DFT results

According to r²SCAN+rVV10 with HSE06 band edges, 1L GaS/TaC(100) (remark: this method failed a lab check: a barrier's change between two contacts, against spectra) has an electron Schottky barrier of 0.314 eV and a hole Schottky barrier of 2.96 eV.

According to r2SCAN, V3Se2S2 (space group C2/m) has a Vzz at the Se nucleus of -3.72 ×10²¹ V/m², a Se quadrupolar asymmetry parameter ηQ of 0.26, a Vzz at the S nucleus of -1.62 ×10²¹ V/m², a S quadrupolar asymmetry parameter ηQ of 0.85, a magnitude of e²qQ/h at the S site of 2.73 MHz and a position of the highest-frequency peak in the sulfur NQR spectrum of 1.52 MHz.

At the r²SCAN+rVV10 level, C2/c BiO2(100) on P63mc AlN(11-20) shows a separation work of 1.43 J m-2, a shortest interatomic distance across the interface of 1.73 Å and an interface dipole potential step ΔV of -1.25 eV.

According to r2SCAN, CoIr2 (space group P63mc) has a magnetic moment per atom of 0.00 Bohr magnetons per atom.

According to r2SCAN, B8CrTa3 (space group P6/mmm) has a calculated Eg (with SOC) of 0.00 eV.

According to MS-B86bl, Fe3Zn (space group Pm-3m) has a magnetic moment per atom of 1.91 Bohr magnetons per atom.

At the LDA level, theta-Al2Cu (space group I4/mcm) (-2.25% [100] uniaxial strain) shows an average volume per atom of 13.9 Å³/atom. When unstrained Al2Cu (I4/mcm) is measured, the volume is 14.96 Å³/atom (diffraction).

At the r2SCAN level, Cu2La3O8Y (space group P4mm) shows an electron density-of-states effective mass of 1.5 m₀, a conduction-band effective DOS at 300 K of 4.5e+19 cm^-3, a ΔE to next CB (same spin) of 0.19 eV, a hole effective mass of 0.52 m₀, a hole density-of-states effective mass of 1.8 m₀ and an effective density of states in the valence band at 300 K of 6e+19 cm^-3.

At the r²SCAN+rVV10 level, huntite-type Al3B4O12Y shows an enthalpy of formation of -3.13 eV atom⁻¹.

At the r²SCAN+rVV10 and r²SCAN level, AgRb2S4V (space group Fddd) shows a position of the strongest infrared absorption band of 450 cm-1, a band strength A of the most intense IR absorption of 576 km/mol, a ΣI_IR of 1368 km/mol and a highest polar LO phonon frequency of 480 cm-1.

At the r²SCAN+rVV10 level, Ag2BeSe4Sn (space group I-42m) shows a vibrational free energy F_vib at T = 50 K of 29 meV atom⁻¹, a vibrational free energy F_vib at T = 100 K of 22 meV atom⁻¹, a vibrational free energy F_vib at T = 200 K of -3 meV atom⁻¹, a vibrational free energy F_vib at T = 298 K of -39 meV atom⁻¹, a vibrational free energy F_vib at T = 600 K of -191 meV atom⁻¹ and a vibrational free energy F_vib at T = 1000 K of -453 meV atom⁻¹.

According to r²SCAN+rVV10, NiP2S6 (space group C2) has a vibrational free energy F_vib at T = 50 K of 51 meV atom⁻¹, a vibrational free energy F_vib at T = 100 K of 49 meV atom⁻¹, a vibrational free energy F_vib at T = 200 K of 37 meV atom⁻¹, a vibrational free energy F_vib at T = 298 K of 16 meV atom⁻¹, a vibrational free energy F_vib at T = 600 K of -88 meV atom⁻¹ and a vibrational free energy F_vib at T = 1000 K of -283 meV atom⁻¹.

At the r²SCAN+rVV10 with HSE06 band edges level, a film of CrN(100) on TlBr(110) shows a valence-band edge of the film above that of the substrate of 0.99 eV and a conduction-band edge of the film above that of the substrate of 0.76 eV.

According to r2SCAN, MnPd6Au2 (space group C2/m) has a logarithmic volume derivative of the magnetic moment of 0.23 and a bulk modulus (K) of 168 GPa.

According to PBEsol, BaCu2O2 (space group I41/amd) (under 3 GPa) has a calculated bandgap energy of 1.32 eV.

At the HSE06 level, H7O8P3U (space group P212121) shows a calculated minimum direct band gap of 4.48 eV, a calculated Eg (with SOC) of 4.21 eV and a calculated lowest direct bandgap including spin-orbit interaction of 4.21 eV.

According to LDA, MoOsTa2 (space group Fm-3m) (biaxially strained by +4.5% in the (111) plane) has a N(E) within ~0.2 eV of EF of 0.262 states/eV per atom and a ⟨vF⟩ of 4.554 10⁵ m/s.

At the r²SCAN+rVV10 level, CsFePuS3 (space group P21/m) shows a calculated Eg (with SOC) of 0.00 eV.

According to r²SCAN+rVV10, H2TeCl6 (space group C2/c) has a Bader partial charge averaged over H sites of 0.35 e, a Bader partial charge averaged over Te sites of 1.85 e and a Bader partial charge averaged over Cl sites of -0.43 e.

According to r²SCAN with HSE06 band edges, Au on Ge(001) has an electron Schottky barrier of 0.68 eV and a hole Schottky barrier of -0.03 eV. As measured, Au on Ge has a Schottky barrier for electrons of 0.59 eV (300 K, typical value, clean interface, zero field) and a Schottky barrier for holes of 0.07 eV (p-type).

According to HSE06, the Ba 3d5/2 core level of BaCu2Si2O7 (space group Pnma) has an EB measured from E_VBM of 773.88 eV.

According to HSE06, a Ge(Zn) center in melt-quenched amorphous O60Sn20Zn20 (avg. over sites) (remark: this method missed its lab check; a learned potential made the glass; only 2 of 6 sites gave a value) has a vertical trap level above the valence band edge for q = 0 → +1 of 0.29 eV and a vertical charge transition level below the CBM, charge 0 to +1 of 2.16 eV.

According to r²SCAN+rVV10, the (0001) surface of TlHoTe2 (space group R-3m) (remark: 4f levels left out) has a VBM depth below vacuum of 3.83 eV.

According to r2SCAN, LaMn6Sn4Ge2 (space group P6/mmm) has a calculated bandgap energy of 0.00 eV.